Simulation summary

DFT-HSE06 predicts that BiCaNa₃O₅ [No. 12] has a calculated electronic band gap of 3.0 eV. DFT-r2SCAN predicts that SnGe2O6 [C2/c] (no spin) has a calculated electronic band gap of 3.1 eV. DFT-HSE06 gives AlNaH₃ [No. 44] a calculated electronic band gap of 3.2 eV. DFT-HSE06 gives WLiCsO₄ [No. 82] a calculated electronic band gap of 6.3 eV. DFT-r2SCAN predicts that Pd₇B₃ [No. 186] has a calculated electronic band gap of 0.0 eV. DFT-HSE06 predicts that C₂H₆MnO₆S [No. 70] has a calculated electronic band gap of 6.4 eV. M06-SX gives InScS₂ [No. 160] (at p = 3 GPa) a calculated electronic band gap of 0.9 eV. DFT-HSE06 gives Ga₃YN₄ [No. 8] a calculated electronic band gap of 2.5 eV. DFT-HSE06 predicts that Cu3PdCl8 [C2/m] has a calculated electronic band gap of 2.3 eV. DFT-HSE06 gives RbSbCl₃F [No. 1] a calculated electronic band gap of 4.6 eV. DFT-PBEsol gives HgCd₂MgSe₄ [No. 121] ((001) plane strained biaxially by -2.4%) a calculated electronic band gap of 0.6 eV. HISS predicts that InPdTi₂ [No. 123] has a calculated electronic band gap of 0.0 eV. DFT-HSE06 predicts that MnAgOS [No. 129] has a calculated electronic band gap of 0.0 eV. DFT-HSE06 predicts that HfBeCs₂S₄ [No. 70] has a calculated electronic band gap of 3.9 eV. DFT-HSE06 gives SrCaCoP₂O₈ [No. 2] a calculated electronic band gap of 4.8 eV. SCAN predicts that LiGeP [No. 156] has a calculated electronic band gap of 0.7 eV. DFT-HSE06 gives Sn4CdS4Te [I4/m] a calculated electronic band gap of 0.6 eV. Experiment gives InNd4SbS9 (tetragonal) a band gap of 2.12 eV. r²SCAN0 predicts that InNd₄SbS₉ [No. 96] (remark: 4f levels left out) has a calculated electronic band gap of 4.1 eV. DFT-PBEsol gives MoFeMn₂O₆ [No. 146] (remark: doubtful) a calculated electronic band gap of 0.0 eV. DFT-HSE06 gives C₁₆H₁₄O₆ [No. 32] a calculated electronic band gap of 3.4 eV. When CoBr2 (P-3m1) is measured, the band gap is 3.0 eV (film, 1 layer, scanning tunnelling spectroscopy). rVV10 gives an isolated sheet of CdI2-type CoBr₂ (thickness of 4 layers) a calculated electronic band gap of 0.4 eV. Measurements on InSb (F-43m) find a band gap of 0.17 eV (zincblende, 300 K). DFT-HSE06 predicts that zinc-blende InSb has a calculated electronic band gap of 0.4 eV. DFT-HSE06 predicts that Al4Se4TeS [Pmm2] (-3% biaxial strain in the (100) plane) has a calculated electronic band gap of 3.2 eV. DFT-HSE06 gives CuAg₂PO₄ [No. 1] a calculated electronic band gap of 1.6 eV. DFT-HSE06 gives MnNaSeS [No. 59] a calculated electronic band gap of 0.9 eV. DFT-HSE06 gives Au₂Pd₈Te [No. 71] a calculated electronic band gap of 0.0 eV. DFT-HSE06 gives Ag₂KCsO₄ [No. 5] a calculated electronic band gap of 2.9 eV. DD-RSH-CAM gives Ba4SiGeTe4Se4 [Pm] a calculated electronic band gap of 2.0 eV. DFT-HSE06 predicts that C₁₂H₂₁NO [No. 2] has a calculated electronic band gap of 6.8 eV. rVV10 predicts that InSbS₄ [No. 10] (-1.5% [010] uniaxial strain, lateral dimensions fixed) (remark: doubtful: it relaxed to a cell whose proportions differ from the given one's by over 8%) has a calculated electronic band gap of 0.1 eV. DFT-HSE06 predicts that InPd₃P [No. 1] has a calculated electronic band gap of 0.0 eV. DFT-HSE06 gives CuZr₂AsP [No. 156] (periodic 2/2 multilayer) a calculated electronic band gap of 0.0 eV.